Simulation summary

Formula  Symmetry  System  Theory  Result  measured
Bi$_2$Te$_3$  -  atomically thin sheet, bilayer, 180° twist, Te on top of Bi  SevenNet-0+D3(BJ) (machine-learned potential)  binding energy per unit area between the two layers 0.388 J m-2  -
cubic InBH$_4$  F-43m, #216  -  DFT-r2SCAN  volumetric mass density 2.80 g/cm³; decomposition energy ΔE$_d$ (compound minus competing phases) 89 meV atom⁻¹; cohesive energy 2.97 eV atom⁻¹  -
C49 TiSi2  Cmcm  -  r²SCAN, from the Fermi surface  mean plasma frequency 3.28 eV  TiSi2 (Fddd): plasma energy 4.2 eV (Drude fit to optical constants)
cubic Na$_2$Te  Fm-3m, #225  -  DFT-PBEsol  bulk modulus 20 GPa  -
tetragonal RuTiGe  P4/nmm, #129  -  DFT-PBEsol  D(E) averaged from about 0.2 eV below to about 0.2 eV above E$_F$ 0.447 states/eV per atom; G$_{VRH}$ 49.38 GPa; aggregate Young's modulus Y (VRH) 133.2 GPa; elastic stiffness coefficient c$_{11}$ 200.6 GPa; elastic stiffness coefficient c$_{12}$ 95.70 GPa; elastic stiffness coefficient c$_{13}$ 119.9 GPa  -
AlB2-type NbB$_2$  -  +2% strain along [11-20], no Poisson relaxation  DFT (LDA)  D(E) averaged from about 0.2 eV below to about 0.2 eV above E$_F$ 0.340 states/eV per atom; Fermi-surface average of v$_F$ 8.062 10⁵ m/s  -
SiP  Fm-3m  -  DFT-PBEsol  ω$_{ln}$ 26.9 meV; London penetration depth λ$_L$ in the clean limit 24 nm; coherence length ξ of the defect-free superconductor 308 nm; spread of SC gap Δ(k) over the FS 29 %; twice the first moment of the Eliashberg function α²F(ω) 484 meV²  -
cubic ZrY$_3$H$_{12}$  Fm-3, #202  -  a learned potential, on a structure that the potential relaxed and DFT didn't  volume of the MLFF-optimized structure without DFT optimization 8.04 Å^3/atom; ΔE$_f$ with both energy and relaxation from an ML potential instead of DFT -0.535 eV atom⁻¹; energy relative to competing phases from a machine-learning potential, on a geometry optimized with the potential but not with DFT 92 meV atom⁻¹  -